compound, source, cell volume
"NiAs2 (Pnnm, 6 atoms per cell, diffraction)", experimental, "97.72 Å³, or 16.29 Å³ per atom"
"La3Sn4 (Cmcm, Z = 4, single crystal, single-crystal X-ray diffraction)", experimental, "851.2 Å³, or 30.40 Å³ per atom"
"VB (Cmcm, Z = 4)", experimental, "73.19 Å³, or 9.15 Å³ per atom"
"EuH5C4SN2O7 (P21/c, 80 atoms per cell, 293 K, diffraction)", experimental, "851.2 Å³, or 10.64 Å³ per atom"
"Na3Li(SO4)2(H2O)6 (R3c, hexagonal axes, 192 atoms per cell)", experimental, "1862 Å³, or 9.70 Å³ per atom"
"CsLiSO4 (Pnma, Z = 4, diffraction)", experimental, "455 Å³, or 16.25 Å³ per atom"
"Cs3Mo2Br9 (P63/mmc, 28 atoms per cell, diffraction)", experimental, "929 Å³, or 33.18 Å³ per atom"
"Cd (hcp, P63/mmc, 2 atoms per cell, 298 K)", experimental, "43.65 Å³, or 21.82 Å³ per atom"